Compound; Symmetry; Case; experimental value; Functional; Remark; Result
alpha-MoB2; P6/mmm; external pressure of 10 GPa; MoB2 (P6/mmm): bulk modulus 317 GPa (powder, synchrotron XRD in a diamond anvil cell to 32.1 GPa); PBEsol; -; bulk elastic modulus 360 GPa
In1 K1 Te2; I4/mcm; -; -; r²SCAN; -; electronic dielectric permittivity ε_el (r2SCAN meta-GGA) 6.87
Cl1 F5 Pb1 Sn2; Cm; -; -; HSE06; -; calculated smallest direct gap 4.48 eV
Ti4CdInC2; P-6m2; -; -; PBEsol; -; "crystallographic density D_x 6.29 g/cc; density of states at the Fermi energy 0.46 per eV per atom"
Na4ZnPCl3; P63/mmc; -; -; r2SCAN+rVV10; -; "crystallographic density D_x 2.58 g/cc; cohesive energy of the solid 3.13 eV per atom"
Rh3 Y5; P63/mcm; -; -; r²SCAN; -; cell volume per atom 23.3 Å³ per atom
In2GaAlO6; R3; on the lattice of Sc2GaAlO6; -; PBE; -; calculated band gap 2.22 eV
Mg3Pd4As4; P-43m; -; -; r²SCAN; -; cell volume per atom 19.0 Å³ per atom
As1 O1 Ru1 Sm1; P4/nmm; -; -; r²SCAN; 4f moments left out; magnetic moment 0.00 μB/atom
C15 LaNi2; -; -; volume 15.86 Å³/atom (diffraction); r²SCAN; -; cell volume per atom 16.3 Å³ per atom
Ba1 Nd2 O5 Zn1; I4/mcm; -; -; r²SCAN; -; "crystallographic density D_x 7.16 g/cc; energy relative to competing phases -24 meV/atom"
Tl2Pd3S4; Fmmm; -; -; Boltzmann transport at a constant relaxation time (r2SCAN's bands fitted to HSE06's, with spin-orbit coupling); -; "conductivity effective mass m*_c at 600 K for a hole concentration of 10²¹ cm⁻³ 3.00 mₑ; thermoelectric power for 10²¹ holes/cm³ at 600 K assuming a constant relaxation time 129 μV K⁻¹; ratio of the maximum n-type power factor along the best axis to the worst-axis power factor at the same carrier concentration and 600 K 3.2; best-to-worst-axis S²σ ratio at 600 K, at the hole concentration that maximizes the best-axis S²σ 2.2; n-type Fermi surface complexity factor N_v*K* (10²¹ cm⁻³, 600 K) 5.2; complexity factor N_v*K* for p-type doping of 10²¹ carriers/cm³ at 600 K 0.8"
As1 La2 Ru1 Si1; P4/nmm; -; -; r²SCAN; -; "crystallographic density D_x 6.27 g/cc; energy relative to competing phases 21 meV/atom; cohesive energy of the solid 5.56 eV per atom; density of states at the Fermi energy 0.73 per eV per atom"
In1 Ti3; Pm-3n; -; -; isotropic Eliashberg theory in r2SCAN; -; isotropic Eliashberg T_c (r2SCAN) 3.0 K
Ag; -; [001]–[110] shear strain: +3%; -; PBE+SOC; -; "average DOS within approximately ±0.2 eV of the Fermi level 0.268 states/eV per atom; Fermi-surface average of v_F 14.19 10⁵ m/s; shearing stress 0.903 GPa"
ZnTe doped to 10^19.1 cm⁻³ with lithium and grown at 800 °C with the anion chemical potential a fraction 0.2 of the way from the anion-poor to the anion-rich limit; -; -; -; VASP (PBEsol); -; "log10 p (cm^-3) 18.98; acceptor level E_A 0.0447 eV; decimal logarithm of the compensation charge density in cm⁻³ 18.07; thermodynamic supersaturation -0.282 eV"
InIBr2; C2/m; -; -; optB86b-vdW; -; "crystallographic density D_x 4.19 g/cc; energy relative to competing phases 78 meV/atom"
bulk Janus 3R-MoSSe; -; two-dimensional structure, 3 ML; -; HSE06; doubtful; surface ionisation energy 6.16 eV
Al1 V3; Fm-3m; double counting: following, kelvin: 600; Al1 V3 (phase not stated): band gap 0 eV (a metal, no gap); PBEsol+DMFT at 600 K, paramagnetic; -; "charge gap of the paramagnetic DMFT solution 0.0 eV; DMFT mass enhancement 1.5; Sommerfeld parameter γ per f.u. in dynamical mean-field theory (DMFT) 10.5 mJ/(mol K²); DMFT long-time local moment along one axis in the paramagnetic state, maximum over sites 0.5 Bohr magnetons; max. local √⟨m_z²⟩ (DMFT) 2.06 Bohr magnetons"
ordered Cd0.5Hg0.5Se0.5Te0.5; R3m; -; -; PBE; -; formation energy per atom -0.36 eV per atom
trirutile MgTa2O6; -; external pressure of 4 GPa; -; GLLB-SC; -; harmonic mean of the directional hole effective masses 3.058 mₑ
Ti2AlB6; R-3m; -; -; LDA; -; "average DOS within approximately ±0.4 eV of the Fermi level 0.174 states/eV per atom; shear modulus (VRH average) 229.9 GPa; Hill-averaged Young's modulus 530.8 GPa; frequency of the highest optical mode at Γ in the computed cell 969.6 cm⁻¹; mixing enthalpy with respect to P6/mmm TiB2 and P6/mmm AlB2 26.80 meV/atom; Hill-averaged Poisson ratio 0.154"
Ca1 Po4 Rb2 Sn1; I-42m; -; -; r2SCAN+rVV10; -; formation energy per atom -0.90 eV per atom
Li1 P1 Zn1; F-43m; -; -; r²SCAN; -; "crystallographic density D_x 3.69 g/cc; energy relative to competing phases -132 meV/atom; cohesive energy of the solid 2.80 eV per atom"
Bi1 F6 K1 Pb1; P-6; -; -; r2SCANh; -; formation energy per atom -2.71 eV per atom
3R-MoSe2; -; two-dimensional structure, 4 ML; -; PET-OMAD-S+D3(BJ) (machine-learned potential); -; energy of cleavage 0.89 J/m^2
cubic RbPbF3; -; -; -; r²SCAN; -; bulk elastic modulus 45 GPa
Cl1 H4 N1 O3; R3m; -; -; r2SCAN+D4; -; magnetic moment 0.00 μB/atom
Ge2 H1 Si1; P-3; -; -; r2SCAN+rVV10; -; magnetic moment 0.00 μB/atom
TiTaGe2; P4/mmm; -; -; PBEsol; -; bulk resistivity at room temperature 45.0 μΩ-cm
Pb4Te3Se; Pm-3m; -; -; PET-OMAD-S (machine-learned potential); -; formation energy per atom -0.39 eV per atom
Ca1 N2 Nb1; R-3m; -; -; isotropic Eliashberg theory in PBEsol; -; isotropic Eliashberg T_c 19.9 K